Simulation summary

| Crystal | Space group | Case | Functional | Remark | Result | experiment |
|---|---|---|---|---|---|---|
| Ba3Sr4Ag4 | Immm | - | r2SCAN | - | D(EF) 0.76 per eV per atom | - |
| Ba2InGaS5 | Cmc21 | - | r2SCAN and r2SCAN+rVV10 | - | max. polar LO freq. 393 1/cm | - |
| ZrAu2Zn3 | P6/mmm | - | r2SCAN | - | C11 220 GPa; C12 101 GPa; C13 86.4 GPa; C33 244 GPa; C44 49.0 GPa | - |
| spinel magnesium orthogermanate | - | bands: hse06, direction: fastest, kelvin: 300, field: 100, length: 50 | ensemble Monte Carlo (on r2SCAN's valleys corrected by HSE06) | - | electron peak velocity v_peak 2.37 10⁷ cm/s; field required for 90% of maximum electron velocity 530 kV/cm; field E_peak of maximum electron drift velocity 780 kV/cm; (v_peak − vd(2E_peak))/v_peak for electrons 23 %; electron drift velocity under an applied field of 100 kV/cm 1.18 10⁷ cm/s; average carrier energy for electrons under a 100 kV/cm applied field 0.056 eV | - |
| YCmV2O8 | I-4m2 | - | HSE06 | - | calculated energy gap 4.04 eV | - |
| HfVW | Imma | - | r2SCAN | - | ΔEf -0.10 eV per atom | - |
| CuMo2O7 | P2/c | - | r2SCAN+U, with HSE06's ε∞ | - | maximum phonon frequency ω_max at Γ (with NAC) 1007 1/cm; highest principal index of refraction 1.95 | - |
| C10H16CdN6NiO2 | C2/c | - | r2SCAN+rVV10 | - | C44 7.0 GPa; C55 10.9 GPa; C66 6.2 GPa; C15 -7.8 GPa; C25 -3.9 GPa; C35 -8.3 GPa | - |
| Y2NiRh3Ga4 | P-4m2 | - | r2SCAN | metallic, and in good metals electrons carry most of the heat | B/G 4.41; longitudinal sound velocity 4.70 km s⁻¹; shear sound velocity 1.96 km s⁻¹; Debye-averaged speed of sound 2.22 km s⁻¹; Debye characteristic temperature 255 K; minimum phonon thermal conductivity 0.72 W/(m·K) | - |
| AlB2-type chromium diboride | P6/mmm | B 1s core electrons, reference: ZrB2, in space group 191 | r2SCAN | - | electron binding energy with the Fermi level taken as zero 187.83 eV; core-level shift -0.07 eV; initial-state component of the XPS chemical shift 0.01 eV; core-level shift due to final-state effects -0.08 eV | - |
| ZnNiGeO4 | P4122 | - | r2SCAN+U | - | magnetic moment 0.00 μB per atom | - |
| CsCl-type thallium monobromide | Pm-3m | structure from r2SCAN with the rVV10 vdW correction | G₀W₀@r2SCAN | - | calculated minimum direct energy gap 3.28 eV | smallest direct gap = 3.05 eV (optical) |
| TiMn2S6 | P-3m1 | - | HISS | - | calculated largest eigenvalue gap in the neighborhood of the Fermi level 0.283 eV; calculated energy of the lowest unoccupied state relative to the highest occupied state 0.283 eV; maximum atom-resolved spin moment 3.577 μ_B | - |
| Ba2Ge5Si3O18 | P-6 | valence-band holes | r2SCAN+SOC | - | peak τ-scaled power factor σS²/τ at room temperature 10 ×10¹⁰ W/(m K² s); peak τ-scaled power factor σS²/τ at 600 K 14 ×10¹⁰ W/(m K² s); peak τ-scaled power factor σS²/τ at 900 K 15 ×10¹⁰ W/(m K² s) | - |
| ScTi4Fe5 | P4/mmm | - | r2SCAN | - | optical reflectivity R at 450 nm 60 %; optical reflectivity R at 550 nm 58 %; optical reflectivity R at 633 nm 58 %; optical reflectivity R at 650 nm 58 % | - |
| La4SbTe2 | I-42d | wavelength: 633, thickness: 10 | PBEsol | - | a* (redness/greenness) -1; CIE b* -9; C*ab 9; solar-weighted absorptance of a planar surface 48 %; T_vis (daylight, 10 nm thick film) 56 %; width of the photon-energy range with indefinite permittivity 0.00 eV | - |
| YZn2SbO6 | R3 | - | r2SCAN+D3(BJ) | - | frequency of the lowest Γ-point optical mode (negative values denote imaginary frequencies) 95.15 1/cm; average high-frequency dielectric constant 4.034; n∞ (orientational average) 2.009; signed birefringence (nε − nω) -0.037 | - |
| BaMn2O(PO4)2 | C2 | evaluated at temperature T = 300 K | r2SCAN+U | - | median phonon mean free path for heat conduction 14 nm; median group speed of heat-conducting phonon modes 2.5 km s⁻¹; median lifetime of the phonons responsible for heat conduction 5.8 ps | - |
| Eu(OH)I | C2/m | - | r2SCAN | - | n-type DOS effective mass 0.20 m_0; effective conduction band density of states (300 K) 2.2e+18 cm⁻³; energy separation to the next conduction band of the same spin 1.03 eV; spin splitting between the conduction band edges 0.30 eV; mdh* 34 m_0; effective density of states in the valence band at room temperature 4.9e+21 cm⁻³ | - |
| Ba7GeTa32O88 | P312 | - | r2SCAN | - | magnetic moment 0.00 μB per atom | - |
| LiSrN | P42/mmc | - | r2SCAN+SOC | The undoped crystal's own electrons and holes change the coefficient by 10 μV/K or more up to 10¹⁸ per cm³ at 600 K and up to 10¹⁹ at 900 K, and the second set's often at heavier doping and lower temperature too. Those values, of which some even have their sign reversed, hang on the gap, and on giving electrons and holes the same relaxation time. r2SCAN usually makes a gap too narrow. HSE06 gives these bands a gap of 1.14 eV | intrinsic carrier concentration at 600 K 1.1e+17 cm⁻³; intrinsic carrier concentration at 900 K 1.6e+18 cm⁻³ | - |
| Sr2MgBr6 | P21/c | - | r2SCAN+rVV10 | - | magnitude of the Mg quadrupole coupling constant 2.87 MHz; highest zero-field quadrupole resonance frequency of the Mg nuclei 0.770 MHz | - |
| Sr3CaAu4As4 | C2/m | - | LDA | doubtful: it includes the strain energy of another functional's geometry | ΔEf -0.93 eV per atom | - |
| Hf2Ni3Sn2 | R3m | - | r2SCAN | - | dip position in the reflection spectrum 390 nm; R at the reflectance dip 39 % | - |
| CaFeOTe | P21/m | - | PBEsol+DMFT | - | calculated energy gap 1.65 eV | - |
| RbZn2(BO3)Cl2 | R32 | O vacancy (V_{O}), optimal growth conditions for forming the defect | r2SCAN with HSE06 band edges | further charges may be stable | defect formation energy at mid-gap 2.09 eV | - |
| K3SrCaY3Mn4O16 | P-1 | - | r2SCAN | - | bulk modulus 118 GPa | - |
| LiZnP | F-43m | - | vdW-DF3-opt2 | - | unit cell dimension a 5.709 Å | a = 5.779 Å (MgAgAs type) |
| KDyS2 | R-3m | - | r2SCAN+rVV10 | 4f levels left out | hydrostatic pressure coefficient of the energy gap -45.4 meV/GPa; calculated volumetric deformation potential of the energy gap 2.27 eV; calculated logarithmic volume derivative of the minimum direct bandgap 2.29 eV; bulk modulus −V(∂P/∂V) 50.1 GPa | - |
| Hf2OS | P63/mmc | lattice fixed to that of Hf2CS | WC | - | electronic DOS in a window of about ±0.2 eV centered on the Fermi energy 0.797 states/eV per atom | - |
| Sc3RuGa3Ge2 | P-62m | - | r2SCAN | - | principal EFG component Vzz at the Ge site -6.92 ×10²¹ V/m²; quadrupole asymmetry parameter for germanium 0.00; magnitude of the Ge quadrupole coupling constant 32.8 MHz; highest zero-field quadrupole resonance frequency of the Ge nuclei 5.47 MHz | - |
| La2NiAu | P21/m | - | r2SCAN | - | ε2 at 0.5 eV excluding the intraband (Drude) term 58; ε2 at 0.75 eV excluding the intraband (Drude) term 37; ε2 at 1 eV excluding the intraband (Drude) term 27; ε2 at 1.25 eV excluding the intraband (Drude) term 22; ε2 at 1.5 eV excluding the intraband (Drude) term 19; ε2 at 2 eV excluding the intraband (Drude) term 17 | - |